Measured properties

## C5H6NO2 (P-1, 28 atoms per cell, 294 K, diffraction)
Experimental results
cell volume: 258.5 Å³, or 9.23 Å³ per atom

## Tb2SnS5 (Pbam, Z = 2, 293 K, diffraction)
Experimental results
cell volume: 330.3 Å³, or 20.64 Å³ per atom

## C18H14MnN8O4 (P-1, 45 atoms per cell, 298 K, diffraction)
Experimental results
cell volume: 561.9 Å³, or 12.49 Å³ per atom

## RbB3H12N2 (P21/c, Z = 4, 298 K, diffraction)
Experimental results
cell volume: 697.1 Å³, or 9.68 Å³ per atom

## K2PtCl4 (H1_5 type, P4/mmm, 7 atoms per cell)
Experimental results
cell volume: 202.9 Å³, or 28.98 Å³ per atom

## Mg2Si (cubic, Fm-3m, 12 atoms per cell)
Experimental results
cell volume: 254.6 Å³, or 21.22 Å³ per atom

## Ni2In (β, Ni2In type, P63/mmc, 6 atoms per cell)
Experimental results
cell volume: 77.6 Å³, or 12.93 Å³ per atom

## La3B2N5 (P21/c, Z = 8, diffraction)
Experimental results
cell volume: 1096 Å³, or 13.70 Å³ per atom

## KCrSe2 (R-3m, hexagonal axes, 12 atoms per cell, single crystal, 100 K, single-crystal X-ray diffraction)
Experimental results
cell volume: 276 Å³, or 23.00 Å³ per atom

## Li2AlB5O10 (P21/c, 72 atoms per cell, 295 K, diffraction)
Experimental results
cell volume: 740.8 Å³, or 10.29 Å³ per atom

## MnSbSe2Br (Pnma, 20 atoms per cell, diffraction)
Experimental results
cell volume: 511.5 Å³, or 25.57 Å³ per atom

## Cu3P (P-3c1, Z = 6, diffraction)
Experimental results
cell volume: 303.6 Å³, or 12.65 Å³ per atom

## CdS (F-43m, Z = 4, diffraction)
Experimental results
cell volume: 198.5 Å³, or 24.81 Å³ per atom

## EuZn (Pm-3m, 2 atoms per cell, diffraction)
Experimental results
cell volume: 55.22 Å³, or 27.61 Å³ per atom

## NiAl2O4 (spinel, Fd-3m, Z = 8)
Experimental results
cell volume: 521.7 Å³, or 9.32 Å³ per atom

## Nb3SBr7 (P3m1, 11 atoms per cell, single crystal, single-crystal X-ray diffraction)
Experimental results
cell volume: 275.3 Å³, or 25.03 Å³ per atom

## SmZnAsO (P4/nmm, 8 atoms per cell, powder)
Experimental results
cell volume: 142.7 Å³, or 17.83 Å³ per atom

## ZnSO4 (Pnma, 24 atoms per cell, diffraction)
Experimental results
cell volume: 275.4 Å³, or 11.48 Å³ per atom

## C (diamond, Fd-3m, 8 atoms per cell, 298 K)
Experimental results
cell volume: 45.12 Å³, or 5.64 Å³ per atom

## NbSe3 (P21/m, Z = 6, diffraction)
Experimental results
cell volume: 509.9 Å³, or 21.24 Å³ per atom

## CeTe (NaCl type, Fm-3m, Z = 4)
Experimental results
cell volume: 255.6 Å³, or 31.95 Å³ per atom

## Zr3O (R-3c, hexagonal axes, Z = 6, diffraction)
Experimental results
cell volume: 427.9 Å³, or 17.83 Å³ per atom

## N2H10SiC6F6 (P2/c, 50 atoms per cell, 100 K, diffraction)
Experimental results
cell volume: 469.8 Å³, or 9.40 Å³ per atom

## BaAlSi4N5O3 (Cmc21, Z = 4, 298 K, diffraction)
Experimental results
cell volume: 737.7 Å³, or 13.17 Å³ per atom

## H10PtC3N2Cl2 (Pbcm, Z = 4, 296 K, diffraction)
Experimental results
cell volume: 789.4 Å³, or 10.96 Å³ per atom

## NbRuB (Pmma, 18 atoms per cell, X-ray diffraction)
Experimental results
cell volume: 219 Å³, or 12.17 Å³ per atom

## MnO (R-3m, hexagonal axes, Z = 3, 2 K, neutron powder diffraction)
Experimental results
cell volume: 65.23 Å³, or 10.87 Å³ per atom

## Sr2CeIrO6 (P21/c, Z = 2, diffraction)
Experimental results
cell volume: 281.5 Å³, or 14.07 Å³ per atom

## ScSe (Fm-3m, Z = 4, diffraction)
Experimental results
cell volume: 160.7 Å³, or 20.09 Å³ per atom

## AmBr3 (Cmcm, Z = 4, powder, Debye-Scherrer X-ray diffraction)
Experimental results
cell volume: 470.5 Å³, or 29.41 Å³ per atom

## AuI (P42/ncm, 8 atoms per cell, 295 K, synchrotron powder XRD)
Experimental results
cell volume: 260 Å³, or 32.50 Å³ per atom

## AgCN (R3m, hexagonal axes, Z = 3, 295 K)
Experimental results
cell volume: 163.4 Å³, or 18.16 Å³ per atom